Calculated properties

When KPuH2Br8 (space group No. 2) is calculated with r2SCAN+rVV10 shifted to the HSE06 gap, the calculated absorption onset relative to the band gap is 0.19 eV, the direct absorption edge (α = 10 μm⁻¹) is 1.93 eV, the linear absorption coefficient (direct transitions, 589 nm) is 13 per μm and the η_max of an ideal 0.5 μm thick solar cell (direct transitions only) is 25.0 %. As measured, C20H14N2O8 (P-1) has a = 10.261, b = 12.294, c = 3.775 Å (single crystal, 296 K, single-crystal diffraction, on the paper's own axes). We ran r2SCAN+D3(BJ) on C20H14N2O8 (space group P-1) and found that its lattice parameter b is 10.01 Å, its c lattice constant is 12.22 Å, its ρ is 1.647 g/cm3, its mean nearest-neighbour distance is 1.142 Å and its longest O–neighbour distance in the first coordination sphere is 1.247 Å. We ran r2SCAN + SOC on holes in wolframite-type MgWO4 (space group No. 13) and found that its thermopower at 300 K for a doping level of 1e+18 cm⁻³ is 754 μV/K, its thermopower at 300 K for a doping level of 1e+19 cm⁻³ is 556 μV/K, its thermopower at 300 K for a doping level of 1e+20 cm⁻³ is 359 μV/K and its thermopower at 300 K for a doping level of 1e+21 cm⁻³ is 178 μV/K. We ran r²SCAN on In4SnC2Se (space group P-6m2) and found that its ρ is 7.394 g/cm3, its mean nearest-neighbour distance is 2.559 Å, its unit-cell parameter a is 3.585 Å, its c lattice constant is 13.74 Å and its mean bond length between the In site and its 3 nearest neighbours is 2.401 Å. We ran r2SCAN+U on the strontium manganese oxide SrMn2O6 (space group No. 162) and found that its Mn 3d electron count per atom (filled states) is 4.7, its mean energy of the filled manganese 3d states measured from the Fermi level is -4.15 eV, its O 2p electron count per atom (filled states) is 4.8 and its mean energy of the filled oxygen 2p states measured from the Fermi level is -2.68 eV. We ran r2SCAN+rVV10 on La5AsSe4 (space group No. 139) and found that its EFG tensor eigenvalue Vzz for As is -0.32 ×10²¹ V/m², its electric field gradient asymmetry η at the arsenic nucleus is 0.00, its As NQCC (absolute value) is 2.40 MHz and its max. NQR freq. (As) is 1.20 MHz. We ran r2SCAN+rVV10 on the yttrium bismuth phosphide Y4Bi3P (space group No. 65) and found that its K0 is 67 GPa. We ran r2SCAN + SOC on holes in lithium tantalum oxide LiTaO3 (space group No. 2) and found that its thermopower at 900 K for a doping level of 1e+18 cm⁻³ is 832 μV/K, its thermopower at 900 K for a doping level of 1e+19 cm⁻³ is 634 μV/K, its thermopower at 900 K for a doping level of 1e+20 cm⁻³ is 436 μV/K and its thermopower at 900 K for a doping level of 1e+21 cm⁻³ is 240 μV/K. When Ca2Rh2AsP (space group No. 26) is calculated with r²SCAN, the mean atomic volume is 20.0 Å³/atom. When a neutral vacancy on the Ti sublattice (site 3 of 3) in titanium ruthenium antimonide Ti5Ru6Sb (space group No. 71) (24-atom cell) is calculated with r2SCAN+SOC (remark: doubtful: the average over energy may be far from the value at the Fermi level itself, and can even change the other way), the density of states N(E) averaged over approximately EF ± 0.4 eV is 0.419 states/eV per atom. We ran r2SCAN+D3(BJ) on IrCuAl2 intermetallic (space group No. 67) (-2.4% uniaxial strain along [010]) and found that its density of states N(E) averaged over approximately EF ± 0.2 eV is 0.079 states/eV per atom, its total energy per atom referenced to zero strain is 7.782 meV atom⁻¹ and its σ_uniaxial (tensile > 0) is -7.973 GPa. We ran r2SCAN+rVV10 on the francium lithium vanadium sulfide Fr2LiVS4 (space group No. 70) and found that its distance between the nearest vanadium and sulfur atoms is 2.15 Å, its distance between the nearest lithium and sulfur atoms is 2.40 Å and its distance between the nearest francium and sulfur atoms is 3.58 Å. We ran r2SCAN+U on SrNi2(PO4)2 (space group P-1) and found that its Sr-projected mean phonon frequency is 131 1/cm, its Ni-projected mean phonon frequency is 213 1/cm, its P-projected mean phonon frequency is 639 1/cm and its O-projected mean phonon frequency is 514 1/cm. We ran BEEF-vdW on the hafnium manganese carbide HfMn2C2 (space group No. 164) (compare: mixture) and found that its BEEF-vdW formation energy is -0.350 eV/atom, its Bayesian error estimate for the energy of formation (BEEF-vdW) is 0.134 eV/atom, its spread in the energy relative to the mixture of competing phases is 39 meV atom⁻¹ and its fraction of the ensemble in which it is lower in energy than the mixture of competing phases is 13 %. We ran r2SCAN+U on the neodymium cobalt manganese oxide Nd2CoMnO6 (space group No. 14) and found that its fully spin-polarised energy range at the top of the valence band is 0.04 eV and its CBM offset between the two spin channels is 0.90 eV. We ran HSE06 on the cesium lanthanum oxide CsLaO2 (space group No. 166) and found that its calculated smallest direct gap is 3.98 eV and its calculated fundamental gap including spin–orbit effects is 3.90 eV.